With r2SCAN+U, we obtain for CoRb₂O₃ (#64) a square root of the per-axis mean-square displacement (MSD) of Rb at 0 K of 0.051 Å, a square root of the per-axis mean-square displacement (MSD) of Co at 0 K of 0.042 Å and a square root of the per-axis mean-square displacement (MSD) of O at 0 K of 0.068 Å. With TM, we obtain for Pt₃Cr (#139) (spins up-up-down-down) a magnetic moment of 0.00 μB per atom. When Pt3Cr (Pm-3m) is measured, the net moment is 0.63 μB/atom (from the magnetisation, on an annealed alloy). Calculations on V2RhC (R-3m) with r²SCAN yield a bulk modulus B of 256 GPa. With r2SCAN+U, we obtain for spinel CoCr2O4 (Fd-3m) a Pugh's ratio B/G of 2.40, a compressional wave velocity of 7.72 km/s, a transverse sound velocity of 3.99 km/s, a Debye velocity of 4.47 km/s, a Debye temperature θD of 610 K and a κL,min of 1.8 W m-1 K-1.